Calculated properties

trigonal Ag2Cs3F9 in P-3m1 | r2SCAN meta-GGA | computed band gap: 1.30 eV
TaPtAl in I4mm | HSE03 | computed band gap: 0.00 eV
Y2S3 in Fddd, +2% biaxial strain in the (001) plane | HSE12 | computed band gap: 3.07 eV; vs measured: unstrained Y2S3 (monoclinic, P21/m): band gap 2.58 eV
ZnSnP2 in Pmc21 | G0W0 with spin-orbit coupling | computed band gap: 1.46 eV; vs measured: ZnSnP2 (I-42d): band gap 1.45 eV (298 K)
La2TeO5 in P21/c | HSE06 hybrid DFT | computed band gap: 4.00 eV
tetragonal MnTlLiBr4 in I-4 | HSE06 hybrid DFT | computed band gap: 4.30 eV
triclinic C11H13ClN2O in P-1, under uniaxial strain of +1% in the [100] direction | B3PW91 | computed band gap: 4.58 eV
TlGa3Cl8 in C2/m | r2SCAN+rVV10 | computed band gap: 4.07 eV
trigonal V2CoBaNa2O8 in P-3 | HSE06 hybrid DFT | computed band gap: 3.68 eV
triclinic CrY6Ge2S14 in P1 | HSE06 hybrid DFT | computed band gap: 1.75 eV
tetragonal PaMnGe2O8 in I-4m2 | HSE06 hybrid DFT | computed band gap: 0.99 eV
Na3(ClO4)(O2) in P-42m | GW (G0W0@HSE06) | computed band gap: 5.22 eV
monoclinic GaKTe2 in C2/c | r2SCAN+rVV10 | computed band gap: 1.65 eV
monoclinic AlS in C2/m | HSE06 hybrid DFT | computed band gap: 2.53 eV
monoclinic Al3In4P6Sb in Cm, applied [001]–[010] shear of +1.5% | HSE06 hybrid DFT | computed band gap: 1.79 eV
YVO4 in I41/amd, at 6 GPa | DFT (PBEsol) | computed band gap: 2.92 eV; vs measured: YVO4 (I41/amd) at ambient pressure: optical gap 3.7 eV (powder, 295 K, inflection point of the photoluminescence excitation edge)
orthorhombic InEuCsTe3 in Cmcm | HSE06 hybrid DFT | computed band gap: 0.93 eV
SnTe in Pnma, +1% uniaxial strain along [010] | HSE06 hybrid DFT | computed band gap: 0.52 eV; vs measured: unstrained SnTe (rock-salt, Fm-3m): band gap 0.3 eV (0 K, direct)
KCrMo2O8 in P-3m1 | r2SCAN+U | computed band gap: 2.97 eV
NaLiGeF6 in P312 | HSE06 hybrid DFT | computed band gap: 8.89 eV
orthorhombic AlInSrTeSe3 in Aem2 | r2SCAN meta-GGA | computed band gap: 1.70 eV
RbAg2IrCl6 in R-3 | HSE06 hybrid DFT | computed band gap: 3.69 eV
orthorhombic LiCu2BP2O10H2 in P212121 | HSE06 hybrid DFT | computed band gap: 4.09 eV
orthorhombic Zr3HfCN2 in Imm2 | mBEEF | computed band gap: 0.00 eV
YS2 in P21/c | r2SCAN meta-GGA | computed band gap: 0.69 eV
rhombohedral Ge3C in R-3m, (11-20) face, 7.3 Å thick film | HSE06 hybrid DFT | computed band gap: 0.00 eV
Ba3LaTc2O9 in P63/mmc | HSE06 hybrid DFT | computed band gap: 0.00 eV
rhombohedral La4ON2 in R-3m | r2SCAN+rVV10 | computed band gap: 0.00 eV
HfSiO4 in P63mc | GW (G0W0@HSE06) | computed band gap: 7.48 eV; vs measured: HfSiO4 (amorphous): band gap 6.0 eV
orthorhombic Al6P4SbAs in C222 | vdW-DF-C09 | computed band gap: 1.13 eV
K3Mg2PaO6 in C2/m | HSE06 hybrid DFT | computed band gap: 5.26 eV
tetragonal WGaCoO6 in P42nm | HSE06 hybrid DFT | computed band gap: 2.87 eV